Computed values

orthorhombic CsCd4Sb3 (Cmcm) was studied in r2SCAN+rVV10, where its shear modulus equals 16 GPa and its Young's modulus equals 42 GPa.
TaZrC2 (P-6m2) was studied in GGA-PBEsol, where its density equals 10.09 g/cm³, its mean distance to the nearest neighbour equals 2.284 Å, its lattice constant a equals 3.121 Å, its lattice constant c equals 5.781 Å and its mean distance from the Zr site to its 6 nearest neighbours equals 2.365 Å.
orthorhombic K2NbOBr5 (Imm2) was studied in optB86b-vdW, where its formation energy equals -1.59 eV per atom.
AlGa3As2P2 (Cmm2) was studied in GGA-PBEsol (remark: doubtful), where its static dielectric constant equals 13.2.
Within vdW-DF-cx, hexagonal ordered TaTe0.5Se1.5 (P6_3mc) (remark: the magnetic order is undecided) is found to have a largest atomic moment of 0.14 μB, a magnetisation of 0.04 T, a size of the spin polarisation at Fermi level of 0.0 % and a lead of parallel spins over the best other order of 3 meV per magnetic atom.
Within PET-OMat-S (machine-learned potential), rock-salt CaTe (Fm-3m) is found to have a volume of 32.8 Å³ per atom. Measurements on CaTe (Fm-3m) find a volume of 31.93 Å³/atom (diffraction).
Within r2SCAN+rVV10 with independent particles and r2SCAN+rVV10's gap, where absorption reaches 1 per μm, CsCdSb (P63/mmc) is found to have a photon energy at which absorption reaches 1 per μm of 0.50 eV.
Ti2NiP2 (Pmc21) was studied in GGA-PBEsol, where its density equals 5.24 g/cm³ and its states at Fermi level equals 0.57 per eV per atom.
Within r²SCAN, tetragonal Ni2FeAl (I4/mmm) is found to have a largest atomic moment of 3.08 μB, a magnetisation of 1.00 T, a size of the spin polarisation at Fermi level of 68 % and a lead of parallel spins over the best other order of 15 meV per magnetic atom.
collapsed tetragonal CaFe2As2 (I4/mmm) was studied in GGA-PBEsol, where its bulk modulus equals 105 GPa.
rutile GeO2 (-3.6% (001) biaxial strain, out-of-plane dimension fixed) was studied in rigid-ion Morse (force field), where its energy relative to the unstrained cell equals 54.14 meV/atom and its mean in-plane stress, positive in tension equals -28.30 GPa.
Within HSE06+D3, orthorhombic FeSc2CrN4 (Fmmm) is found to have a computed band gap of 1.52 eV.
orthorhombic NaAuCd (Pnma) was studied in r²SCAN, where its magnetic moment equals 0.00 μB per atom.
trigonal AgBiSe2 (P-3m1) was studied in r2SCAN+rVV10, where its magnetic moment equals 0.00 μB per atom.
trigonal SrMg2Sb2 (P-3m1) was studied in GGA-PBEsol, where its lowest optical phonon at the zone centre (negative if imaginary) equals 74.65 cm⁻¹, its mean electronic relative permittivity equals 10.25, its mean lattice thermal conductivity at 300 K equals 6.299 W/(m K), its lattice thermal conductivity across the c axis at 300 K equals 6.394 W/(m K), its lattice thermal conductivity along the c axis at 300 K equals 6.108 W/(m K) and its mean lattice thermal conductivity at 300 K with a single isotope of each element equals 6.396 W/(m K).
Within DFT-LDA, L12 ScAl3 (Pm-3m) is found to have a density of states within about 0.2 eV of the Fermi level of 0.315 states/eV per atom and a mean Fermi velocity of 7.357 10⁵ m/s.